Measured properties

Researchers measured CO (P213, 8 atoms per cell, X-ray diffraction) and found that its volume of the conventional unit cell is 179.4 Å³.

Researchers measured TmVO4 (zircon, I41/amd, 24 atoms per cell) and found that its volume of the conventional unit cell is 313.1 Å³.

Researchers measured Ni3Sn2S2 (R-3m, hexagonal axes, 21 atoms per cell) and found that its volume of the conventional unit cell is 340.6 Å³.

When La3C2Br3 (C2221, Z = 16, diffraction) is measured, the volume of the conventional unit cell is 3357 Å³.

Researchers measured Cu2Te (cubic f.c., Fm-3m, 12 atoms per cell) and found that its volume of the conventional unit cell is 219.3 Å³.

When NdN (Fm-3m, 8 atoms per cell, diffraction) is measured, the volume of the conventional unit cell is 132.7 Å³.

When BN (c-BN, F-43m, Z = 4, 298 K, X-ray structural analysis) is measured, the volume of the conventional unit cell is 47.28 Å³.

When KN3 (I4/mcm, Z = 4, diffraction) is measured, the volume of the conventional unit cell is 265.9 Å³.

Researchers measured TbSi2Pd2 (I4/mmm, Z = 2, diffraction) and found that its volume of the conventional unit cell is 163.4 Å³.

Researchers measured CuH (wurtzite, P63mc, Z = 2, X-ray and neutron diffraction) and found that its volume of the conventional unit cell is 33.34 Å³.

When TiTl2Ge3O9 (P63/m, Z = 2, diffraction) is measured, the volume of the conventional unit cell is 434.4 Å³.

Researchers measured Al2CuO4 (cubic spinel, Fd-3m, 56 atoms per cell, 298 K) and found that its volume of the conventional unit cell is 528.7 Å³.